When CaCsI4K (I4mm) is calculated with HSE06, the calculated electronic band gap is 4.6 eV. We ran r²SCAN+rVV10 on melilite-type strontium magnesium disilicate and found that its volume is 14 Å³/atom. Experiment gives Sr2MgSi2O7 (P-421m) a volume of 13.81 Å³/atom (293 K, diffraction).